DFT results

K2SnAs2S6 in P-3, no. 147
functional: GW (G0W0@r²SCAN)
calculated bandgap energy: 2.2 eV
measured: optical gap 1.89 eV (at an unstated temperature, by diffuse reflectance, on a powder)